First-principles data

1. HgSO4·3H2O (Cc): r2SCAN+rVV10 average atomic basin volume of mercury from Bader analysis 19.4 Å^3, average atomic basin volume of hydrogen from Bader analysis 1.6 Å^3, average atomic basin volume of sulfur from Bader analysis 3.6 Å^3, average atomic basin volume of oxygen from Bader analysis 16.4 Å^3
2. LiAc2HS3 (Immm): DFT-r2SCAN occupied S 3p band center relative to the valence band maximum -2.35 eV
3. Ti5Si3(0001)//Si0.5Ge0.5(111) interface, S on Ge/Si site, areal density 1.88 × 10¹⁴ cm⁻²: DFT-HSE06 (remark: another sort of site lies lower; the contact is strongly strained; a lone dopant may differ; an idealized interface; the same calculation in r2SCAN failed its lab check) bulk-to-interface segregation energy ΔE_seg (Si0.5Ge0.5 bulk reference) -3.45 eV, bulk-to-interface segregation energy ΔE_seg (Ti5Si3 bulk reference) -1.58 eV, E(dopant in Ti5Si3) − E(dopant in Si0.5Ge0.5) -1.87 eV
4. RuB2 (Pmmn): DFT-PBEsol formation energy from the elements -0.31 eV/atom
5. KNa2Ag3P2 (R-3m), neutral K monovacancy, 32-atom simulation cell, with respect to the elemental phases: DFT-PBEsol ΔEf 1.87 eV
6. Y6SbP2Se3 (C2/m): DFT-r2SCAN EFG Vzz (Sb) 1.42 ×10²¹ V/m², EFG asymmetry parameter η at the Sb site 0.72, size of the Sb NMR quadrupolar coupling CQ 18.7 MHz, highest nuclear quadrupole resonance frequency of antimony 5.18 MHz, EFG Vzz (P) 0.51 ×10²¹ V/m², EFG asymmetry parameter η at the P site 0.82
7. MgWO4 (I41/a): DFT-PBEsol crystallographic density Dx 6.970 g/cm^3, mean nearest-neighbor separation 1.879 Å, a-axis lattice constant 4.951 Å, c lattice constant 10.58 Å, average distance from the Mg site to its 8 nearest neighbors 2.243 Å; vs experiment: MgWO4 (P2/c): density 6.89 g/cm³
8. film of Ta(110) on YF3(001) (β-YF3 type): r2SCAN+rVV10 with HSE06 band edges Schottky barrier to the conduction band 3.47 eV
9. RbCr2HfO8 (C2/m): r2SCAN+U EFG Vzz (Rb) -2.96 ×10²¹ V/m², EFG asymmetry parameter η at the Rb site 0.06, size of the Rb NMR quadrupolar coupling CQ 9.54 MHz, highest nuclear quadrupole resonance frequency of rubidium 4.77 MHz, EFG Vzz (Cr) 2.70 ×10²¹ V/m², EFG asymmetry parameter η at the Cr site 0.09
10. CaH2P4O12 (P21/c): r2SCAN shifted to the HSE06 gap optical absorption edge at 1 μm⁻¹ (direct transitions only) 8.42 eV, theoretical optical absorption onset relative to Eg 0.64 eV, optical absorption edge at 10 μm⁻¹ (direct transitions only) 9.71 eV, linear absorption coefficient (direct transitions, 589 nm) 0.00 per μm, limiting efficiency of a 0.5-micrometre-thick solar cell based on the direct absorption spectrum 0.0 %
11. W(110) on Ti2N(110) (anti-rutile structure): r2SCAN+rVV10 ideal work of separation (W_sep) 3.69 J m-2, effective work of adhesion min(W_sep, 2γ_metal) 3.69 J m-2, Young contact angle θY 93.3 degrees, separation between the metal and substrate slabs 2.00 Å
12. Zr3Ti2Co3 (Cmcm): DFT-r2SCAN DOS at EF 0.91 per eV per atom
13. Sc3Mg2Al (P-3m1): DFT-r2SCAN ε2^inter(3 eV) 10, ε2^inter(5 eV) 8.3
14. K2MnCr2S6 (C2/m): DFT-r2SCAN distance between the nearest manganese and sulfur atoms 2.37 Å, distance between the nearest chromium and sulfur atoms 2.42 Å, distance between the nearest potassium and sulfur atoms 3.13 Å
15. Hf2AlN (R-3m), (10-11) face, Al termination above Hf and, on the other side, Hf termination above N: DFT-r2SCAN average surface energy of the two slab faces 2.00 J m-2, average tensile surface stress (τ11 + τ22)/2 1.3 N/m
16. ScFe4Sn (F-43m): DFT-r2SCAN Sc 3d PDOS per atom integrated over occupied states 2.0, DOS-weighted average of E − EF over occupied Sc 3d states -2.03 eV, Fe 3d PDOS per atom integrated over occupied states 6.8, DOS-weighted average of E − EF over occupied Fe 3d states -2.49 eV, Sn 5s PDOS per atom integrated over occupied states 1.4, DOS-weighted average of E − EF over occupied Sn 5s states -8.34 eV
17. Np (P4/nmm), (001) in-plane biaxial strain of +1%: DFT-HSE06 density of electronic states g(E) within roughly 0.2 eV on either side of the Fermi level 1.101 states/eV per atom, average Fermi velocity 3.157 10⁵ m/s, energy difference ΔE with respect to the unstrained lattice 7.751 meV/atom, average of the two in-plane principal stresses (tension taken as positive) 6.747 GPa
18. VRu2B (P21/c): DFT-r2SCAN volume per atom 11.6 Å³ per atom
19. alpha-UO3 (P-3m1): DFT-r2SCAN volume per atom 12.8 Å³ per atom; vs experiment: UO3 (Pm-3m): volume 17.82 Å³/atom (diffraction)
20. Na4Tb3ScS8 (R-3m): DFT-r2SCAN E above hull 11 meV/atom, crystallographic density Dx 4.07 g/cm^3
21. Tl3SeI (P63/mmc): r2SCAN+rVV10 distance between the nearest thallium and selenium atoms 2.97 Å, distance between the nearest thallium and iodine atoms 3.72 Å
22. MoNi3Rh3 (P63/m): DFT-r2SCAN total magnetic moment per atom 0.36 Bohr magnetons per atom
23. Na3PuO4(OH)2 (Fdd2): r2SCAN+U theoretical E_gap 2.43 eV
24. RbPuTiBr6 (Cc): r2SCAN+U+rVV10 E above hull 49 meV/atom, crystallographic density Dx 4.34 g/cm^3, spin-orbit-corrected formation energy per atom -1.755 eV/atom